Calculated properties

The (1-11) surface of CaLaFeSbO6 (P1) (ending in half a plane of O over O, from the bulk band edges) was studied in r2SCAN+U, where its surface electron affinity equals 2.11 eV.
hexagonal Ti-Rh-Pd-In compound Ti3RhPdIn3 (P-6) was studied in r2SCAN, where its absorption of a small sphere in water (400 to 700 nm) equals 14 μm²/μm³ and its absorption of a small sphere in water (700 to 1350 nm) equals 4.3 μm²/μm³.
monoclinic NaVO(PO4) was studied in r2SCAN+U, where its energy above hull equals 0.0 meV/atom and its density equals 3.49 g/cm³.
tetragonal LaIrSb (lanthanum iridium antimonide) (I4_1md) was studied in LDA, where its calculated band gap equals 0.00 eV.
Within r2SCAN+rVV10, BaSn5Te6 (C2/m) is found to have an electron mass (at 3° from [10−1]) of 0.084 m_e, an electron mass (at 3° from [101]) of 0.34 m_e and an electron mass (along b) of 0.37 m_e.
A Ba interstitial (Ba_i) in β-Ba2TiO4 was studied in HSE06 (remark: further charges may be stable), where its transition level above valence band (+2/+1) equals 4.69 eV, its transition level below conduction band (+2/+1) equals 1.07 eV, its transition level above valence band (+1/0) equals 5.02 eV and its transition level below conduction band (+1/0) equals 0.75 eV.
Within r2SCAN, monoclinic Tl2Ba4O6(CO3) (Cm) is found to have a calculated least direct gap of 2.43 eV and a calculated band gap with spin-orbit coupling of 1.90 eV.
Within r2SCAN+U, tetragonal ZnFeSi4O10 (P4/ncc) is found to have a mean Bader charge (Zn) of 1.42 e, a mean Bader charge (Fe) of 1.48 e, a mean Bader charge (Si) of 3.36 e and a mean Bader charge (O) of -1.63 e.
Within r2SCAN, Ag2GaSe2S (Cc) is found to have a quadrupole coupling size (S) of 8.20 MHz and a highest NQR line (S) of 4.48 MHz.
Within r2SCAN, tetragonal Pr-Ga-Al compound PrGa2Al2 (I4/mmm) is found to have a bulk modulus of 81 GPa.
Within r2SCAN, ZnAlSbTe (I212121) is found to have a calculated band gap of 1.54 eV.
Within HSE06, monoclinic V2O5 (vanadium oxide) (P2_1/c) is found to have a calculated least direct gap of 3.23 eV and a calculated band gap with spin-orbit coupling of 3.11 eV. As measured, V2O5 (Pmmn) has a smallest direct gap of 2.3 eV (powder, diffuse reflectance). As measured, V2O5 (orthorhombic, Pmmn) has a band gap of 2.24 eV (semiconducting state, below transition temperature).